Calculated properties

Formula; Space group; System; experimental value; Method; Remark; Result
NbV3Ni8; Immm; -; -; MS-PBEl; -; density of states N(E) averaged over approximately E_F ± 0.4 eV 0.626 states/eV per atom
AlCaIr2Y; C2; -; -; PBEsol+SOC; -; density of states N(E) averaged over approximately E_F ± 0.4 eV 0.511 states/eV per atom
Fe2As2O7; C2/m; -; -; rev-vdW-DF2; -; "density of states N(E) averaged over approximately E_F ± 0.4 eV 0.499 states/eV per atom; degree of spin polarisation around E_F -97.26 %; largest local magnetic moment (spin contribution) 3.617 Bohr magnetons"
HfSbSc; P4/nmm; -; -; TM; -; density of states N(E) averaged over approximately E_F ± 0.4 eV 0.797 states/eV per atom
Pd3V2; I4/mmm; -; -; HSEsol; -; density of states N(E) averaged over approximately E_F ± 0.4 eV 0.683 states/eV per atom
HfPt9Zn2; P4/mmm; -; -; r²SCAN; -; density of states N(E) averaged over approximately E_F ± 0.4 eV 0.654 states/eV per atom
NbO8Ru3; C2/m; pressure: 5 GPa; -; MS-PBEl; -; density of states N(E) averaged over approximately E_F ± 0.4 eV 0.617 states/eV per atom
C2TaV; C2/m; -; -; vdW-DF; -; density of states N(E) averaged over approximately E_F ± 0.4 eV 0.459 states/eV per atom
AlIr2SiSr2; P4mm; -; -; mBEEF; -; density of states N(E) averaged over approximately E_F ± 0.4 eV 0.468 states/eV per atom
Au3GeSr; C2/m; neutral Sr_i center, supercell size: 30 atoms; -; HSE; doubtful: the average over energy may be far from the value at the Fermi level itself, and can even change the other way; density of states N(E) averaged over approximately E_F ± 0.4 eV 0.324 states/eV per atom
Cu2Ir4TiZr; P4/mmm; 2:2 superlattice; -; GGA-PBEsol; doubtful: the average over energy may be far from the value at the Fermi level itself, and can even change the other way; density of states N(E) averaged over approximately E_F ± 0.4 eV 0.714 states/eV per atom
lautite (AsCuS); Pnma; Br_S center, 1/8 substitution; -; HSE12; -; density of states N(E) averaged over approximately E_F ± 0.4 eV 0.104 states/eV per atom
BIr4Mg2Sc2; I4/mmm; Sn_Mg center, 1/8 substitution; -; AM05; -; density of states N(E) averaged over approximately E_F ± 0.4 eV 0.293 states/eV per atom
C6MoSi4Zr; Pmm2; Nb_Zr center, 1/4 substitution; -; r²SCAN; -; density of states N(E) averaged over approximately E_F ± 0.4 eV 0.210 states/eV per atom
GeMo2Si7W2; I4mm; pressure: 1.5 GPa; -; r2SCAN+SOC; -; density of states N(E) averaged over approximately E_F ± 0.4 eV 0.106 states/eV per atom
MgPd9V2; P4/mmm; neutral Pd_V center, supercell size: 48 atoms; -; r²SCAN; doubtful; "density of states N(E) averaged over approximately E_F ± 0.4 eV 0.897 states/eV per atom; degree of spin polarisation around E_F 20.70 %; total magnetic moment per cell 6.18 Bohr magnetons; largest local magnetic moment (spin contribution) 1.826 Bohr magnetons"
Ge2Hf2Pd4Si2Zr; Immm; -; -; r2SCAN+rVV10; -; density of states N(E) averaged over approximately E_F ± 0.4 eV 0.293 states/eV per atom
CaIn4Mg6; P-6m2; Cd_In center (6-fold site), 1/12 substitution; -; r²SCAN; -; density of states N(E) averaged over approximately E_F ± 0.4 eV 0.330 states/eV per atom
AuCuGe2La2Zn4; Amm2; -; -; GGA-PBEsol; -; density of states N(E) averaged over approximately E_F ± 0.4 eV 0.400 states/eV per atom
CuGeSiTi; P4/nmm; neutral Cu_Si center, supercell size: 32 atoms; -; EV93; -; density of states N(E) averaged over approximately E_F ± 0.4 eV 0.480 states/eV per atom
AlFe2GaGe2; P4mm; -; -; WC; -; density of states N(E) averaged over approximately E_F ± 0.4 eV 0.610 states/eV per atom
Sb2U; Pnma; -; Sb2U (P4/nmm): ordered moment 1.9 μB (single crystal, for U, elastic neutron scattering); PBEsol+SOC; -; "density of states N(E) averaged over approximately E_F ± 0.4 eV 1.877 states/eV per atom; largest local magnetic moment (spin contribution) 1.648 Bohr magnetons; maximum absolute m_orb over all atomic sites 2.397 Bohr magnetons"
CrMo3Ti2V6; Immm; -; -; GGA-PBEsol; -; "density of states N(E) averaged over approximately E_F ± 0.4 eV 1.337 states/eV per atom; arithmetic mean of the Voigt and Reuss shear moduli 41.96 GPa; Young's modulus (Voigt–Reuss–Hill average) 117.7 GPa; highest zone-center phonon frequency of the computed cell 286.5 cm^-1; E_mix (ref. V2MoCr and V2MoTi, both Fm-3m) 1.700 meV per atom; ν_VRH 0.403"
C14 HfMn2; -; Zr_Hf center, 1/12 substitution; -; r2SCAN+rVV10; -; "density of states N(E) averaged over approximately E_F ± 0.4 eV 0.768 states/eV per atom; degree of spin polarisation around E_F -25.54 %; total magnetic moment per cell 59.02 Bohr magnetons; largest local magnetic moment (spin contribution) 3.264 Bohr magnetons"
InScTe; P4/nmm; -; -; r2SCAN+rVV10; -; density of states N(E) averaged over approximately E_F ± 0.4 eV 0.667 states/eV per atom
2H-S2Ta; -; As_Ta center, 1/8 substitution; -; rVV10; doubtful: the cells may differ in a second way, such as a distortion that only some of them made, so their differences needn't come from the stated change; density of states N(E) averaged over approximately E_F ± 0.4 eV 0.521 states/eV per atom
Br3Tc; Pmmn; neutral Vac_Br center (site 3 of 4), supercell size: 32 atoms; -; MGGAC; -; density of states N(E) averaged over approximately E_F ± 0.4 eV 0.839 states/eV per atom
CN5Ti6; P-3m1; -; -; vdW-DF-cx; -; density of states N(E) averaged over approximately E_F ± 0.4 eV 0.378 states/eV per atom
Zr2TiRh9; P-3m1; -; -; r2SCAN+SOC; -; density of states N(E) averaged over approximately E_F ± 0.4 eV 0.837 states/eV per atom
In4Pd6SnPb; C2/m; +0.5% biaxial strain in the (100) plane; -; r²SCAN; -; "density of states N(E) averaged over approximately E_F ± 0.4 eV 0.299 states/eV per atom; E(ε) − E(0) 0.417 meV per atom; mean in-plane normal stress in the tension-positive convention 0.717 GPa"
Au3CuPd2; C2/m; Co_Pd center (site 1 of 3), 1/12 substitution; -; r²SCAN; -; "density of states N(E) averaged over approximately E_F ± 0.4 eV 0.386 states/eV per atom; degree of spin polarisation around E_F -12.46 %"
NbS8Ta2Ti; P2/m; shear strain of +3.6% between the [100] and [001] directions; -; rVV10; -; "density of states N(E) averaged over approximately E_F ± 0.4 eV 0.515 states/eV per atom; E(ε) − E(0) 1.282 meV per atom; shear stress τ 0.573 GPa"